Computed values

1. BiP5 (P2_1/m, monoclinic): r2SCAN solar absorptance αs (opaque) 53 %, VLT (10 nm film) 20 %, energy width ΔE of the hyperbolic window 0.00 eV, average imaginary part of the interband relative permittivity (800–2500 nm) 7.2
2. shandite-type Ni3Sn2S2 (R-3m): HSE06 calculated bandgap energy 0.0 eV; vs experiment: band gap = 0 eV (metallic, no gap)
3. CaLaGa2 (Amm2, orthorhombic): r2SCAN elastic stiffness C11 91.1 GPa, elastic stiffness C12 25.1 GPa, elastic stiffness C13 32.1 GPa, elastic stiffness C22 83.0 GPa, elastic stiffness C23 35.9 GPa, elastic stiffness C33 66.4 GPa
4. Sm2Ti2O5S2 (I4/mmm, tetragonal): AM05 (remark: 4f levels left out) calculated bandgap energy 0.7 eV; vs experiment: band gap = 2.0 eV (approximate value)
5. CaAu5In (I-4m2): r2SCAN mean atomic volume 20 Å^3/atom
6. TeO2/SnS van der Waals heterostructure: r2SCAN+rVV10 interlayer binding energy 16.50 meV/Å^2, interlayer distance 3.091 Å, interfacial dipole -0.072 eV
7. InHf2Ti (P4/mmm): HSE06 near-Fermi-level density of states (DOS, window half-width ≈ 0.2 eV) 0.588 states/eV per atom, average vF 4.392 10⁵ m/s
8. Y2Ru2Ga (001) surface (Immm, orthorhombic): r2SCAN surface energy γ 1.3 J m-2
9. Y2CoGa8 (001) surface (P4/mmm, tetragonal), terminated by 2 Ga over YGa: r2SCAN E_vac − EF 4.3 eV
10. monoclinic CuF2: PBEsol+U ν of the strongest IR band 475 cm^-1, intensity of the strongest IR band 230 km/mol, total intensity of the IR-active modes 665 km/mol, largest ωLO among the polar modes 584 cm^-1
11. film of TaB2(10-11) [P6/mmm] on WSe2(0001) [P6_3/mmc]: r2SCAN+rVV10 (remark: this method failed a lab check: work of separation) W_sep 0.61 J m-2
12. ordered Mg0.6Hg0.4Se (I-4m2, tetragonal): r2SCAN and r2SCAN+rVV10 (remark: signs depend on the cell's orientation) electronic part of the linear electro-optic coefficient r51 4.18 pm/V, electronic part of the linear electro-optic coefficient r13 3.64 pm/V
13. film of Ru(10-10) [P6_3/mmc] on Si(100) [Fd-3m]: r2SCAN+rVV10 minimum atom–atom distance between film and substrate 2.31 Å, interfacial dipole 0.27 eV
14. PaO2Cl (Cmcm, orthorhombic): r2SCAN + spin-orbit coupling valence-band spin splitting 0.00 meV, valence-band spin-splitting coefficient α 0.00 eV Å, conduction-band spin splitting Δc 0.00 meV, conduction-band spin-splitting coefficient α 0.00 eV Å
15. MgV4O10 (P-1, triclinic): r2SCAN+U and HSE06 static dielectric constant κ 17
16. HgIn2ThBr6 (P1, triclinic): r2SCAN+rVV10 5d orbital population per Hg atom (occupied states) 9.9, mercury 5d band centre (filled states only, Fermi level at zero) -7.03 eV, 5s orbital population per In atom (occupied states) 1.5, indium 5s band centre (filled states only, Fermi level at zero) -4.86 eV, 5p orbital population per In atom (occupied states) 1.4, 6d orbital population per Th atom (occupied states) 2.1
17. Ba2AgAu6 (C2, monoclinic): r2SCAN mean atomic volume 25 Å^3/atom
18. CaEu(CN2)Cl2 (Cm, monoclinic): r2SCAN electron effective mass m* 1.70 m₀
19. BaMg2Bi2 (P-3m1, trigonal), evaluated at temperature T = 600 K: r2SCAN+rVV10 wavenumber below which vibrational modes carry 50% of the heat current 47 cm^-1, wavenumber below which vibrational modes carry 90% of the heat current 72 cm^-1
20. monoclinic CaFeO3: r2SCAN+U ratio of bulk modulus to shear modulus 1.94, longitudinal sound velocity 8.06 km/s, transverse wave speed cT 4.45 km/s, average sound velocity 4.96 km/s, Debye temperature TD 670 K, κL,min 1.9 W/m·K
21. RbLaMnS3 (Cmcm, orthorhombic): r2SCAN+rVV10 centre of gravity of the occupied Mn 3d states with respect to the top of the valence band -2.44 eV, 3p orbital population per S atom (occupied states) 4.9, centre of gravity of the occupied S 3p states with respect to the top of the valence band -2.07 eV
22. AgInSe2 (R-3m, rhombohedral), +1.5% biaxial strain in (11-20), no Poisson relaxation: r2SCAN lowest Γ-point phonon frequency excluding acoustic modes (imaginary reported as negative) 29.20 cm^-1
23. Na2Mn(SeO4)2·2H2O (P21/c): PBEsol+DMFT at 600 K, paramagnetic largest DMFT instantaneous on-site magnetic moment (z component) 4.87 Bohr magnetons, largest long-lived local moment along one axis in paramagnetic DMFT 4.86 Bohr magnetons, paramagnetic DFT+DMFT gap 3.7 eV
24. ordered Ba0.5Sr0.5Te0.5Se0.5 (21-34) surface (R3m, rhombohedral), terminated by BaSrTeSe over BaSrTeSe, from the bulk band edges: r2SCAN+rVV10 conduction band minimum below the vacuum level 2.5 eV